DFT results

| crystal | symmetry | system | functional | result | lab value |
|---|---|---|---|---|---|
| MnTiZr6 | P-6m2 | - | r2SCAN meta-GGA | density of states within about 0.2 eV of the Fermi level 0.950 states/eV per atom; spin polarisation near the Fermi level 25.43 %; largest spin moment on one atom 3.972 μB | - |
| Br4Cl2ScY | C2/m | - | r2SCAN+rVV10 | formation energy -2.20 eV per atom | - |
| Au5Sc6 | Immm | - | r2SCAN meta-GGA | computed band gap 0.00 eV | - |
| Ga3Mn5 | Cmmm | - | PBEsol+DMFT at 600 K with a fixed double counting | magnetic ions' share of the states at the poorer edge of the gap by DMFT, taken as 0 if there is no gap or a wide band sets it 0.00 % | - |
| BiO6VZn2 | P-1 | - | HSE06 hybrid DFT | lattice constant a 5.782 Å; lattice constant b 6.865 Å; lattice constant c 6.950 Å | a = 5.729 Å (powder XRD, on the paper's own axes) |
| H2SSi | Cm | - | DFT-LDA | lowest optical phonon at the zone centre (negative if imaginary) 83.78 cm⁻¹ | - |
| Br6Cs2Mn | - | (111) film, thickness ≈ 12 Å, indices referred to the ordered cell, Rb substituted for the outermost Cs | HSE06 hybrid DFT | electron affinity 5.48 eV | - |
| wurtzite-derived Mg2PN3(100) covered by tetragonal MgF2(101) | - | - | r2SCAN+rVV10 with HSE06 band edges | valence offset (film less substrate) -4.54 eV; conduction offset (film less substrate) -0.06 eV | - |
| Ir2Ta5V | P-4m2 | - | r2SCAN meta-GGA | states at the Fermi level per eV per atom of its element (Ta 5d) 0.29; states at the Fermi level per eV per atom of its element (V 3d) 0.75; states at the Fermi level per eV per atom of its element (Ir 5d) 0.21 | - |
| WRh4Zn3 | P4/mmm | - | r2SCAN meta-GGA | nearest neighbours (Rh–Zn) 2.61 Å; nearest neighbours (W–Rh) 2.61 Å | - |
| MoS4Ti | Cm | - | r2SCAN+D3(BJ) | volume 18.2 Å³ per atom | - |
| stannite CdCu2SiTe4 | I-42m | temperature: 300 | derived from AMSET without the carriers' screening of phonons (r2SCAN's bands fitted to HSE06's, with spin-orbit coupling), and from the phonons' Boltzmann equation (r2SCAN) | peak figure of merit with holes at 600 K for the lattice scaled from 300 K 0.5 | - |
| rhombohedral LaGaO3 | R-3c | Ga on La's site | HSE06 hybrid DFT | transition level above valence band (+2/0) 1.00 eV; transition level below conduction band (+2/0) 4.47 eV; transition level above valence band (0/-2) 3.37 eV; transition level below conduction band (0/-2) 2.10 eV | - |
| Zr4Cu4AlGa3 | P-43m | - | r2SCAN meta-GGA | Poisson's ratio (Hill average) 0.272; longitudinal speed of sound in a polycrystal 5.573 km/s; transverse speed of sound in a polycrystal 3.119 km/s; elastic Debye temperature 396.3 K | - |
| P5Y6 | C2/m | - | r2SCAN meta-GGA | phonon-limited resistivity at 300 K along the best direction in r2SCAN, with any correction for spin-orbit coupling 21.12 μΩ cm | - |
| Au5CaMg | I-4m2 | - | r2SCAN meta-GGA | superconducting gap 0.018 meV; London penetration depth 45 nm; coherence length 6600 nm; Sommerfeld coefficient with phonon enhancement 7.4 mJ/(K² mol of formula units); states of both spins at Fermi level 0.32 per eV per atom; plasma energy 5.2 eV | - |